Q: What does r2SCAN+rVV10 give for C₁₈H₃₀CdN₄O₆S₂ (P1̄, No. 2)?
A: The formation energy relative to the convex hull is 168 meV per atom, the cohesive energy Ec is 4.45 eV atom⁻¹ and the mass density is 1.77 g/cm^3.

Task: estimate the r2SCAN+SOC result for CoNiPt2 (Pmmm).
Answer: orbital moment μL of Co for b-axis magnetisation 0.094 μ_B and μ_orb of Pt (spins ∥ a) 0.083 μ_B

Task: estimate the HSE06 hybrid DFT result for Cs₂Pa₃IrO₁₂ (C2/m, No. 12).
Answer: theoretical Eg 1.18 eV

Task: estimate the r2SCAN+rVV10 result for Y₈Si₃Te₄Se (R3̄m, No. 166).
Answer: minimum Y–Si interatomic distance 2.85 Å, minimum Y–Se interatomic distance 2.93 Å and minimum Y–Te interatomic distance 3.08 Å

Task: estimate the r2SCAN meta-GGA result for a Ca₇NbSi₂N₉(1 1 1) slab (P2₁/m, No. 11) (outermost layer N, subsurface 5 Ca).
Answer: empty surface state depth below EC 0.60 eV and isotropic part of the surface stress tensor (positive for tension) 0.7 N/m

In experiments on TiNbAlC (alloy, P63/mmc), the bulk modulus is 183 GPa (synchrotron XRD in diamond anvil cell).
Task: estimate the r2SCAN meta-GGA result for TiNbAlC (P-6m2).
Answer: shear modulus G 124 GPa, Young modulus 298 GPa, Poisson's ratio 0.21, mass density 5.27 g/cm^3, bulk modulus 169 GPa and universal anisotropy index A^U 0.04

In the lab, MnP2O6 (amorphous) shows a density of 2.92 g/cm³ (melt-quenched glass).
Q: What does r2SCAN+U give for MnP₂O₆ (C2/c, No. 15)?
A: The formation energy relative to the convex hull is 0.0 meV per atom and the mass density is 3.24 g/cm^3.

Task: estimate the r2SCAN+rVV10 result for face-centered cubic Th(111) on a monoclinic Ba₂TiO₄(010) substrate.
Answer: shortest film–substrate distance 2.34 Å and interfacial dipole shift 2.69 eV